Laboratory data

Researchers measured Sr2Sb2O7 (Imma, Z = 4, powder) and found that its volume of the unit cell is 594.3 Å³.